First-principles data

We ran r²SCAN on KRbAg2O4 (Amm2) (at 10 GPa) and found that its wavenumber of the lowest-lying optical phonon at the Brillouin zone centre (negative if imaginary) is -76.37 cm⁻¹, its mean electronic dielectric constant ε_∞ is 4.830 and its directionally averaged long-wavelength refractive index is 2.198.

When NpTe (Pm-3m) is calculated with r²SCAN+rVV10, the Np 6d contribution to N(E_F) in states per eV per Np atom is 0.30, the Np 5f contribution to N(E_F) in states per eV per Np atom is 0.29, the Te 5s contribution to N(E_F) in states per eV per Te atom is 0.002 and the Te 5p contribution to N(E_F) in states per eV per Te atom is 0.034.

We ran r²SCAN+rVV10 shifted to the HSE06 gap on K4PdP2S8 (P-1) and found that its long-wavelength index of refraction is 2.07, its clamped-ion dielectric permittivity ε(∞) is 4.30, its RI at 589 nm is 2.16, its long-wavelength Δn is 0.224, its birefringence value (Δn) at λ = 589 nm is 0.285 and its Abbe coefficient is 15.

When BiSc2RuO8 (Cmmm) is calculated with r²SCAN, the largest sphere-integrated spin magnetisation is 0.57 μ_B.

When dhcp Pd (P63/mmc) (+0.8% uniaxial strain along [11-20]) is calculated with r²SCAN, the cell volume per atom is 15.0 Å^3/atom. When unstrained Pd (Fm-3m) is measured, the volume is 14.71 Å³/atom (diffraction).

When CsAuC2 (P4/mmm) is calculated with r²SCAN, the Cs-projected mean phonon frequency is 47 cm⁻¹, the Au-projected mean phonon frequency is 90 cm⁻¹ and the C-projected mean phonon frequency is 655 cm⁻¹.

When Ba3B6O11(OH)2 (Pc) is calculated with r²SCAN, the elastic tensor component C11 is 196 GPa, the elastic tensor component C12 is 52.9 GPa, the elastic tensor component C13 is 53.0 GPa, the elastic tensor component C22 is 136 GPa, the elastic tensor component C23 is 49.4 GPa and the elastic tensor component C33 is 108 GPa.

When TaZn3 (P-6m2) is calculated with GGA-PBEsol, the mean density of states in a window of roughly ±0.4 eV centred on E_F is 0.514 states/eV per atom.

We ran r²SCAN on La2Zn3Al (Fmmm) and found that its density of electronic states at ε_F is 0.74 per eV per atom.

When KAgBeF5 (C2/c) is calculated with HSE, the theoretical energy band gap is 2.95 eV.

We ran r²SCAN on W2Nb (Cmcm) (+2.4% biaxial strain in the (100) plane, other dimensions held) (remark: without LO-TO splitting) and found that its top zone-centre optical mode is 234 cm⁻¹.

We ran r²SCAN+rVV10 on C20H36N4O10 (P-1) and found that its shortest H–O bond length is 0.96 Å, its shortest H–N bond length is 1.04 Å, its shortest C–H bond length is 1.07 Å, its shortest C–O bond length is 1.23 Å and its shortest C–N bond length is 1.34 Å.

When KLaRhO3 (C2/m) is calculated with HSE, the maximum magnitude of the atomic-sphere moment μ(Rh) is 0.59 μ_B and the maximum magnitude of the atomic-sphere moment μ(O) is 0.27 μ_B.

When Ca2Pd2Sn3 (C2/m) is calculated with r²SCAN, the Re ε_r at 633 nm wavelength is -4.1 and the ε″(633 nm) is 18.

When Ti2CoRhBi2 (Pm) is calculated with r²SCAN shifted to the HSE06 gap, the theoretical excess of the optical onset over the energy gap is 0.60 eV, the photon energy at which the direct absorption coefficient reaches 10 μm⁻¹ is 1.84 eV, the α_direct at λ = 589 nm is 58 per μm and the maximum theoretical PV efficiency for a 0.5-micrometer-thick absorber (direct absorption only) is 17.1 %.

We ran r²SCAN with HSE06 band edges on the point defect Va_S in Ca3SeS2 (P-3m1) (remark: further charges may be stable) and found that its number of unpaired electrons (q = +2) is 0.00, its number of unpaired electrons (q = +1) is 1 and its number of unpaired electrons (q = 0) is 0.00.